Values from experiment

SiO2 (low quartz, P3121, Z = 3, 298 K, synthetic, containing Li and Al in solid solution) | experimental | conventional cell volume 113 Å³
RbTaO3 (C2/m, 40 atoms per cell, diffraction) | experimental | conventional cell volume 661.1 Å³
Mn3Ni20P6 (C6Cr23 type, Fm-3m, Z = 4) | experimental | conventional cell volume 1362 Å³
NiSn (NiAs type, P63/mmc, 4 atoms per cell) | experimental | conventional cell volume 74.53 Å³
Cs4BiSbCl12 (I41/amd, Z = 4, powder diffraction) | experimental | conventional cell volume 2323 Å³
Ba2MgWO6 (Fm-3m, 40 atoms per cell, single crystal, 300 K, single-crystal X-ray diffraction) | experimental | conventional cell volume 533.8 Å³
MoPt2 (Immm, 6 atoms per cell, diffraction) | experimental | conventional cell volume 88.63 Å³
K2Te (fluorite, Fm-3m, 12 atoms per cell, X-ray diffraction) | experimental | conventional cell volume 541.3 Å³
FeO (wüstite, Fm-3m, 8 atoms per cell, actual composition about Fe0.95O) | experimental | conventional cell volume 79.9 Å³
As2O5 (P212121, 28 atoms per cell, diffraction) | experimental | conventional cell volume 338 Å³
HgS (cinnabar, P3121, 6 atoms per cell, 298 K, X-ray diffraction) | experimental | conventional cell volume 141.6 Å³
Cs3VS4 (Pnma, Z = 4, 153 K, diffraction) | experimental | conventional cell volume 1068 Å³
CoSi (cP8, P213, 8 atoms per cell) | experimental | conventional cell volume 88.12 Å³
Pb2NiWO6 (cubic perovskite, Fm-3m, Z = 4, 298 K, synthesised at high pressure, X-ray powder diffraction) | experimental | conventional cell volume 507.6 Å³
Cs2AgBiCl6 (Fm-3m, 40 atoms per cell, powder X-ray diffraction at room temperature) | experimental | conventional cell volume 1251 Å³
PbFeBO4 (Pnma, Z = 4, X-ray diffraction) | experimental | conventional cell volume 347 Å³
LaC2 (β, cubic KCN type, Fm-3m, Z = 4, high-temperature phase) | experimental | conventional cell volume 217.2 Å³
CuH10C3O8 (P-1, Z = 2, 293 K, diffraction) | experimental | conventional cell volume 381.2 Å³
V4P2C (P-62m, 21 atoms per cell, X-ray diffraction) | experimental | conventional cell volume 251 Å³
LaCrO3 (Pnma, Z = 4, diffraction) | experimental | conventional cell volume 235.4 Å³
CoSn2 (I4/mcm, Z = 4, diffraction) | experimental | conventional cell volume 221.1 Å³
Cu2H4C5SBrN (Pc, 28 atoms per cell, 298 K, diffraction) | experimental | conventional cell volume 367 Å³
Rb3NbO8 (I-42m, Z = 2, single crystal, single-crystal X-ray diffraction) | experimental | conventional cell volume 402 Å³
InSb (cubic, F-43m, 8 atoms per cell) | experimental | conventional cell volume 271.9 Å³